Calculated properties

silicon carbide (110) (F4̄3m)/zirconium trisulfide (001) (P2₁/m), coincidence cell 2 | r2SCAN+rVV10 | W_sep: 0.433 J/m2 | minimum interfacial distance: 1.90 angstrom | interfacial dipole energy: 0.0741 eV
hexagonal Ti₃C₂Bi [P6₃/mmc] | r2SCAN+rVV10 | cell volume per atom: 13.8 Å^3/atom
orthorhombic TiTaW₄ [Cmmm] | DFT (r2SCAN) | optical reflectivity R at 450 nm: 52 % | optical reflectivity R at 550 nm: 55 % | optical reflectivity R at 633 nm: 57 % | optical reflectivity R at 650 nm: 58 %
AlGa3P3As [R3m] | DFT (r2SCAN) | minimum optical phonon frequency ω_min at the Γ point (imaginary modes negative): 66.97 cm^-1
monoclinic Ti₄Au₂Ga₅ [P2/m] | DFT (r2SCAN) | orbital-resolved DOS at EF for Ti 3d (eV⁻¹ per Ti atom): 0.87 | orbital-resolved DOS at EF for Au 5d (eV⁻¹ per Au atom): 0.10 | orbital-resolved DOS at EF for Ga 4s (eV⁻¹ per Ga atom): 0.016 | orbital-resolved DOS at EF for Ga 4p (eV⁻¹ per Ga atom): 0.13
rhombohedral MnRuCoGa [R3m], in the MnRuIrGa lattice | DFT (PBEsol) (remark: doubtful) | D(E) averaged from about 0.4 eV below to about 0.4 eV above EF: 0.743 states/eV per atom | max. atomic spin moment ms: 3.010 μ_B
tetragonal Ba₈SrO₉ [I4/mmm] | hybrid DFT (HSE06) | magnetic moment: 0.00 Bohr magnetons per atom
orthorhombic Hf₄Ru₃Pd [Pmmm] | DFT (r2SCAN) | volume-normalised absorption cross-section of a small spherical particle in water over 400–700 nm: 14 μm²/μm³ | volume-normalised absorption cross-section of a small spherical particle in water over 700–1350 nm: 6.3 μm²/μm³
NbCl4F [P-1] | r2SCAN+rVV10 | average Bader volume per Nb atom: 10.3 Å³ | average Bader volume per Cl atom: 31.1 Å³ | average Bader volume per F atom: 13.3 Å³
hexagonal FrScPo₂ [P6₃/mmc] | r2SCAN+rVV10 | VB1–VB2 splitting: 0.00 eV
monoclinic MgAgSe₂O₆ [C2/m], +1.2% uniaxial strain parallel to [100] | DFT (r2SCAN) | D(E) averaged from about 0.2 eV below to about 0.2 eV above EF: 0.240 states/eV per atom | E_strain: 0.180 meV atom⁻¹ | longitudinal stress in uniaxial tension (+) or compression (−): 0.354 GPa
orthorhombic C₄H₈ClLiO₂ [P2₁2₁2₁] | r2SCAN+rVV10 | cell volume per atom: 9.4 Å^3/atom [measured: volume = 9.82 Å³/atom (100 K, diffraction)]